Calculated properties

DFT (PBE) gives A15 V3Ir (Pm-3n) a volume of 13.7 Å³/atom. Experiment gives it a volume of 13.70 Å³/atom (diffraction).
PW91 predicts that CuAl2-type CuIn2 has a density of states within about 0.2 eV of the Fermi level of 0.363 states/eV per atom.
r2SCAN meta-GGA predicts that CaGa2As2 (R-3m, no. 166) has a calculated Kane energy of the transition across the least direct gap of 2.58 eV.
DFT (PBEsol) gives NbWC (Pmn21, no. 31) a phonon-limited resistivity at 300 K of 17.9 μΩ cm.